Simulation summary

1. C14H18F4I2N2S2 (P-1, triclinic): r2SCAN+rVV10 main component Vzz of the EFG tensor at N -8.69 ×10²¹ V/m², quadrupole asymmetry parameter for nitrogen 0.19, absolute value of eQV_zz/h at the nitrogen nucleus 4.30 MHz, highest-frequency N NQR line 3.42 MHz, main component Vzz of the EFG tensor at S -26.1 ×10²¹ V/m², quadrupole asymmetry parameter for sulfur 0.57
2. Hg2O(NO3) (P21/c): r2SCAN+rVV10 46 component of the elastic stiffness tensor in Voigt notation -1.7 GPa
3. YbPb (P4/mmm, tetragonal): PBEsol + SOC maximum phonon energy 14 meV
4. Cu3CrS4 (P-43m), at 300 K: r2SCAN 3rd-order/2nd-order force ratio in percent for thermal displacements with classical statistics 21, percentage contribution of four-phonon processes to the scattering of heat-carrying phonons 17, percentage contribution of tunneling to thermal conductivity 1
5. BPS4 (I222): r2SCAN powder d_eff 3.84 pm/V, max. d_SHG (all polarizations parallel) 5.25 pm/V, Miller's delta 0.098 pm/V
6. Sc2InN3 (Immm), +2% uniaxial strain along [100]: AM05 computed band gap Eg 1.03 eV
7. TaW3Se7Te (P3m1), Mo substituting for W (site 1 of 3), 16.7% Mo: rVV10 spin polarisation of the electronic states near the Fermi level -1.37 %, total magnetic moment per cell 1.202 μB, max. atomic spin moment ms 0.270 μB
8. Cs3CeSb2Te6 (C2/m, monoclinic): r2SCAN+rVV10 formation energy relative to the convex hull 23 meV per atom, E_coh 3.24 eV atom⁻¹, crystal density 5.34 g/cm^3, spin-orbit-corrected formation energy per atom -0.957 eV atom⁻¹
9. CaPdF4 (P21/c, monoclinic): r2SCAN total magnetic moment per atom 0.00 μ_B/atom
10. Cs3LaY2S6 (C2/m): r2SCAN+rVV10 constant-volume specific heat capacity at 298 K 0.312 J/(g K)
11. TiFeCoGe (F-43m, cubic): r2SCAN Ti 3d PDOS per atom integrated over occupied states 3.0, normalized first moment of the occupied Ti 3d projected density of states about EF -2.58 eV, Fe 3d PDOS per atom integrated over occupied states 7.0, normalized first moment of the occupied Fe 3d projected density of states about EF -1.95 eV, Co 3d PDOS per atom integrated over occupied states 7.9, normalized first moment of the occupied Co 3d projected density of states about EF -2.46 eV
12. SmZn2 (Imma, orthorhombic): r2SCAN volume 20.5 Å³/atom [observed: volume = 21.01 Å³/atom (diffraction)]
13. Ta5Pd (P-1, triclinic): MS-B86bl average DOS within approximately ±0.4 eV of the Fermi level 0.764 states/eV per atom
14. MgPt2Si2 (C2/m): MACE-MPA-0 (machine-learned potential) (remark: without LO-TO splitting) ω_max(Γ) 391 cm-1
15. K3CeY2Se6 (C2/m, monoclinic): r2SCAN+rVV10 shifted to the HSE06 gap static refractive index n(0) 2.07, high-frequency dielectric constant 4.28, RI at 589 nm 2.13, zero-frequency electronic birefringence Δn(0) 0.092, birefringence at a wavelength of 589 nm 0.107, Abbe value 24
16. LaIrInGa4 (P4/mmm, tetragonal): r2SCAN lanthanum 5d density of states at the Fermi energy per eV per lanthanum atom 0.31, lanthanum 4f density of states at the Fermi energy per eV per lanthanum atom 0.12, iridium 5d density of states at the Fermi energy per eV per iridium atom 0.31, indium 5s density of states at the Fermi energy per eV per indium atom 0.023, indium 5p density of states at the Fermi energy per eV per indium atom 0.17, gallium 4s density of states at the Fermi energy per eV per gallium atom 0.054
17. CdSnO2 (Pmm2), neutral Cd vacancy (site 1 of 2), 24-atom cell, from the pure elements: rev-vdW-DF2 (remark: doubtful: a label or description may not fit the structure that was computed) energy of formation 2.44 eV
18. triiron tetraselenide (C2/m, monoclinic): HSE06 computed band gap Eg 0.00 eV [observed: band gap = 0 eV (metallic, no gap)]
19. Sc5Sn3 (P63/mcm, hexagonal): BEEF-vdW volume 23.6 Å³/atom [observed: volume = 22.85 Å³/atom (diffraction)]
20. CaIn5O8 (P4332): r2SCAN heat of formation -1.94 eV atom⁻¹
21. Mn2Rh3Bi (P-3m1, trigonal): r2SCAN volume 15.9 Å³/atom
22. BiGaAl2S6 (C2/c): r2SCAN+rVV10 maximum phonon frequency 555 cm-1, highest LO phonon frequency at Γ 555 cm-1, centroid of the phonon DOS 235 cm-1, Debye temperature ΘD based on the mean phonon frequency ⟨ω⟩ 451 K, widest gap in the phonon density of states 39 cm-1, zero-point energy (ZPE) 43.7 meV per atom
23. cobalt dititanate (C2/c, monoclinic): r2SCAN+U (remark: without LO-TO splitting) ω_max(Γ) 769 cm-1
24. LaRhTeO6 (P-31c, trigonal), at a temperature of 600 K: r2SCAN lattice thermal conductivity κL 4.0 W m⁻¹ K⁻¹, κ_lat without phonon-isotope scattering 4.1 W m⁻¹ K⁻¹, lattice thermal conductivity at a grain size of 100 nm 3.4 W m⁻¹ K⁻¹, lattice thermal diffusivity (D_lat) 1.5 mm²/s, constant-volume volumetric heat capacity ρc_v 2.78 MJ/(m³ K), heat-capacity-weighted anharmonic linewidth-to-frequency ratio in percent 2.0